First-principles data

Formula & Symmetry & System & Theory & Remark & Result & expt. \\
\hline
rhombohedral Ag₂HfTeO₆ & R3, no. 146 & free carriers (electrons) & HSE06 + SOC & - & Seebeck coefficient at 900 K and a carrier concentration of 1e+18 cm⁻³ -514 μV/K; Seebeck coefficient at 900 K and a carrier concentration of 1e+19 cm⁻³ -318 μV/K; Seebeck coefficient at 900 K and a carrier concentration of 1e+20 cm⁻³ -141 μV/K & - \\
hexagonal Ag₃In₄ & P6/mmm, no. 191 & - & DFT-r2SCAN & - & calculated band-gap energy 0.00 eV & - \\
monoclinic Sr₂CuPtO₆ & P2₁/c, no. 14 & - & r2SCAN+U & - & V_zz(Sr) -4.96 ×10²¹ V/m²; electric field gradient asymmetry η at the strontium nucleus 0.23; absolute value of eQV_zz/h at the strontium nucleus 36.6 MHz; highest Sr NQR frequency 6.08 MHz; V_zz(Cu) 18.1 ×10²¹ V/m²; electric field gradient asymmetry η at the copper nucleus 0.10 & - \\
trigonal Ba₃CoSn₂O₉ & P3̄m1, no. 164 & - & r2SCAN+U & - & bulk-to-shear modulus ratio 1.77; longitudinal wave speed c_L 6.23 km/s; transverse sound velocity 3.54 km/s; average speed of sound 3.93 km/s; θ_Debye 491 K; amorphous limit of the lattice thermal conductivity 1.3 W/mK & - \\
monoclinic Ba₅SrO₆ & C2/m, no. 12 & K(Ba), Wyckoff site 4g, x = 0, y = 0.34, z = 0, growth conditions minimizing the defect's E_form & r2SCAN with HSE06 band edges & further charges may be stable & formation energy E_f of the defect with charge +1 for a Fermi level at the top of the valence band 1.40 eV; formation energy E_f of the defect with charge -1 for a Fermi level at the top of the valence band 0.96 eV & - \\
tetragonal Cd₄BeSe₅ & I4̄, no. 82 & - & r2SCAN+rVV10, without spin-orbit coupling, over all directions & - & average electron effective mass 0.14 mₑ & - \\
monoclinic CsKTl₂F₄ & P2/m, no. 10 & - & r2SCAN shifted to the HSE06 gap & - & refractive index n for 589 nm light polarised normal to (001) 1.77; RI at 589 nm (along b) 1.80; n_a(589 nm) 1.80 & - \\
trigonal Ti₃Pd₄In₂ & P3̄m1, no. 164 & (101̄0) face, slab thickness = 11.5 Å & DFT-HSE06 & - & calculated band-gap energy 0.00 eV & - \\
hexagonal NaSnN & P6₃mc, no. 186 & - & r2SCAN+rVV10 & - & volume per atom 17.2 A^3/atom & volume = 17.44 Å³/atom (220 K, diffraction) \\
palmierite-type Ba₃V₂O₈ (0001) with a hexagonal Ho (0001) overlayer & - & - & r2SCAN+rVV10 & - & smallest cross-interface atomic separation 2.19 Å; dipole-induced potential shift at the interface 2.63 eV & - \\
In₀.₅Al₀.₅As₀.₃₇₅P₀.₆₂₅/In₀.₂₅Al₀.₃₁₂₅Ga₀.₄₃₇₅As on a (001) InP substrate & - & - & HSE06 + SOC & - & barrier height for holes going from In₀.₅Al₀.₅As₀.₃₇₅P₀.₆₂₅ to In₀.₂₅Al₀.₃₁₂₅Ga₀.₄₃₇₅As -0.346 eV; calculated energy gap of In₀.₂₅Al₀.₃₁₂₅Ga₀.₄₃₇₅As 1.11 eV & - \\
YNiB2 & Amm2 & - & DFT-r2SCAN & - & electronic DOS in a window of about ±0.2 eV centered on the Fermi energy 0.568 states/eV per atom; Fermi velocity averaged over the Fermi surface 2.843 10⁵ m/s & - \\
monoclinic InAl₂As₃ & Cc, no. 9 & Mg(In), at the chemical potential limit most favorable to the defect & r2SCAN+rVV10 with HSE06 band edges & - & formation energy E_f of the defect with charge 0 for a Fermi level at the top of the valence band 1.18 eV; formation energy E_f of the defect with charge -1 for a Fermi level at the top of the valence band 1.22 eV & - \\
orthorhombic Sr₅Bi₂Sb₂ & Cmce, no. 64 & - & r2SCAN+rVV10 & - & elastic constant C11 66.8 GPa; elastic constant C12 15.8 GPa; elastic constant C13 15.7 GPa; elastic constant C22 67.6 GPa; elastic constant C23 22.8 GPa; elastic constant C33 66.8 GPa & - \\
tetragonal CaMn₂P₂ & I4/mmm, no. 139 & (001) face, half a plane of Ca termination above P & DFT-r2SCAN & - & directionally averaged tensile surface stress -0.2 N/m & - \\
trigonal GeO₂ (101̄0) with a monoclinic AlGa₃N₄ (010) [wurtzite (11-20)] overlayer & - & - & r2SCAN+rVV10 & - & smallest cross-interface atomic separation 1.75 Å & - \\